First-principles data

We ran PBE on SiPt (space group Pmma) and found that its DOS near E_F (about ±0.2 eV) is 0.361 states/eV per atom.
When LiBeP (space group P4/nmm) is calculated with r²SCAN (remark: doubtful: it includes the strain energy of another functional's geometry), the ΔH_f is -0.66 eV per atom.
When TiTa₂O₇ (space group Cm) is calculated with r2SCAN with independent particles and HSE06's gap, where absorption reaches 1 per μm (remark: by direct transitions alone, 0.16 eV above the indirect gap), the optical absorption edge taken at α = 1 μm⁻¹ is 4.14 eV.
We ran PET-OMat-S (machine-learned potential) on the (112̄0) face of TaSiC₂ (space group R3m) (film 6.4 angstroms in thickness) and found that its surface energy σ is 1.88 J m-2.
We ran r2SCAN+rVV10 on RbPd2Br5 (space group C2/c) and found that its density ρ is 5.01 g/cm^3, its formation energy ΔE_cp relative to the most competing phases is 71 meV atom⁻¹ and its cohesive energy (E_coh) is 2.89 eV per atom.
Experiment gives Pt (Fm-3m) a C44 of 73.4 GPa (single crystal, 300 K, inelastic X-ray scattering), a Poisson's ratio of 0.39 (298 K), a longitudinal speed of sound of 4075 m/s, or 4.075 km/s (fcc), a transverse speed of sound of 1690 m/s (fcc) and a Debye temperature of 240 K (low-temperature value). We ran PBE on Pt and found that its C44 is 70.63 GPa, its Hill-averaged Poisson ratio is 0.390, its v_L (polycrystal) is 4.011 km/s, its transverse sound velocity v_t of the polycrystalline aggregate is 1.703 km/s and its Debye characteristic temperature from elastic data is 229.2 K.
When Li₂CaGeO₄ (space group I4̄2m) is calculated with r²SCAN, the magnetic moment per atom is 0.00 μB per atom.
When CuCo(CO₃)₂ (space group P1̄) is calculated with r²SCAN, the density ρ is 4.32 g/cm^3, the formation energy ΔE_cp relative to the most competing phases is 5 meV atom⁻¹ and the cohesive energy (E_coh) is 5.36 eV per atom.
When Mg₂Zn₄S₃Te₃ (space group Cm) is calculated with HSE06, the calculated E_gap is 1.63 eV.
We ran r²SCAN on IrPdB (space group Fdd2) and found that its density ρ is 13.83 g/cm^3, its formation energy ΔE_cp relative to the most competing phases is -53 meV atom⁻¹, its cohesive energy (E_coh) is 6.11 eV per atom and its N(E_F) is 0.41 per eV per atom.
We ran r2SCAN+D4 on BiZnO₂I (space group P4mm) and found that its volume is 20.4 Å³ per atom.
We ran r²SCAN on Ti₃AlH (space group Pm3̄m) and found that its density ρ is 4.23 g/cm^3, its formation energy ΔE_cp relative to the most competing phases is -15 meV atom⁻¹ and its N(E_F) is 0.80 per eV per atom.
Measurements on FeF2 (amorphous) find a saturation moment per atom of 1.3 μB (film, approximate; saturated at high field, below 21 K, magnetization). When FeF2 (space group P-31m) is calculated with r2SCAN+U, the magnetic moment per atom is 0.44 μB per atom.
We ran PBE+D3(BJ) on a sheet of BiSbSTe2 (space group R3m) (1 layer) and found that its cleaving energy is 0.44 J m-2.
When TaPd (space group P4/nmm) is calculated with r²SCAN, the spin polarization of the current (negative for minority spin) is 0.0 %, the ħω_p (minimum over directions) is 3.73 eV, the plasma frequency maximized over polarization directions is 5.44 eV, the resistivity–MFP product is 12.1 10⁻¹⁶ Ω m², the ρ × λ (best axis) is 10.0 10⁻¹⁶ Ω m² and the highest ρλ among the transport axes is 20.6 10⁻¹⁶ Ω m².
We ran r²SCAN on AgBiS2 (space group R-3m) and found that its static k value is 90.9.
We ran r2SCAN+rVV10 on Y2Ru2I (space group P63/mmc) and found that its density ρ is 6.48 g/cm^3, its formation energy ΔE_cp relative to the most competing phases is 87 meV atom⁻¹, its cohesive energy (E_coh) is 5.31 eV per atom and its N(E_F) is 0.64 per eV per atom.
We ran r2SCAN+U on tetragonal RbCrF₃ perovskite and found that its calculated E_gap is 2.15 eV.
We ran PBE on the (100) face of TeSe (space group C2) (film 22.3 angstroms in thickness) and found that its surface energy σ is 0.40 J m-2.
We ran PET-OMAD-S (machine-learned potential) on PbAs2O6 (space group P-31m) (remark: without LO-TO splitting) and found that its highest optical phonon frequency at Γ is 706 cm^-1.
We ran r2SCAN+U on LiCo₂O₄ (space group Imma) and found that its calculated minimum direct energy gap is 1.41 eV.
We ran r²SCAN on NaBaMgAg (space group P4/nmm) and found that its formation energy ΔE_cp relative to the most competing phases is 8 meV atom⁻¹ and its N(E_F) is 0.48 per eV per atom.
We ran HSE06, of the electrons alone, at long wavelengths on KLuO2 (space group R-3m) and found that its n_max − n_min is 0.121 and its refractive index n is 1.800.
We ran r2SCAN+rVV10 on CsMgAlCl₆ (space group P312) and found that its volume is 29.3 Å³ per atom.
When Sc₄Ru₇Ge₆ (space group Im3̄m) is calculated with r²SCAN, the ΔH_f is -0.65 eV per atom.
When CsAu (space group Pm3̄m) (-2.4% (110) biaxial strain) is calculated with WC, the calculated minimum direct band gap is 0.929 eV.
We ran r²SCAN on CaAl₄ (space group I4/mmm) and found that its width of the energy window where the principal components of Re ε differ in sign is 0.16 eV, its C* is 7, its lightness L* is 82, its a* (+ red, − green) is 2, its color coordinate b* is -7 and its minimum principal-axis plasma energy ħω_p,min is 2.95 eV.
We ran rev-vdW-DF2 on Tl2CuPS4 (space group C222) and found that its magnetic moment per atom is 0.00 μB per atom.
When Ruddlesden-Popper Sr₂ZrO₄ is calculated with r²SCAN, the ΔH_f is -3.39 eV per atom.
When tetragonal zircon BiVO₄ is calculated with HSE06, the calculated E_gap is 3.68 eV.
We ran r²SCAN on BaAcPaTiO₆ (space group R3) and found that its largest local moment is 0.74 μ_B, its μ_0M_s is 0.15 T and its energetic preference for ferromagnetism over the lowest-lying alternative ordering is 3 meV per magnetic atom.
We ran r2SCAN+rVV10 on Na₆BiH₂Br (space group Fm3̄m) and found that its ΔH_f is -0.65 eV per atom.